DFT results

| formula | space group | system | functional | mean atomic volume [A^3/atom] | lab value |
|---|---|---|---|---|---|
| LuFe4Hf3O12 | P21/m | - | r²SCAN+U | 10.5 | - |
| ZrGeSb | Pnma, #62 | - | PBEsol | 20.7 | - |
| LiZnN | F-43m | at 15 GPa | LDA | 8.4 | LiZnN (F-43m) at ambient pressure: volume 9.67 Å³/atom (diffraction) |
| Ac2BiTe | R-3m, #166 | - | r²SCAN | 39.4 | - |
| TiNiBe4 | P-6m2, #187 | - | r²SCAN | 9.9 | - |
| GaB3P4 | P-43m, #215 | - | r²SCAN+D3(BJ) | 13.6 | - |
| ordered Sb2S1.5Te1.5 | Immm, #71 | pressure: 8 GPa | PET-OMat-S (machine-learned potential) | 24.0 | - |
| fluorite CdF2 | Fm-3m | - | r²SCAN+rVV10 | 12.9 | volume 13.03 Å³/atom (diffraction) |
| Rb2KPtH3 | P4/mmm | - | r²SCAN+rVV10 | 22.9 | - |
| MgZnS2 | P-4m2 | - | BLYP | 22.5 | - |
| CaMg2Sb2 | P-3m1, #164 | under biaxial strain of -1% in the (0001) plane | PET-OMat-S (machine-learned potential) | 28.5 | unstrained CaMg2Sb2 (P-3m1): volume 28.51 Å³/atom (diffraction) |
| zinc-blende SiC | - | pressure: 2 GPa | r²SCAN | 10.2 | SiC (F-43m) at ambient pressure: volume 10.35 Å³/atom (diffraction) |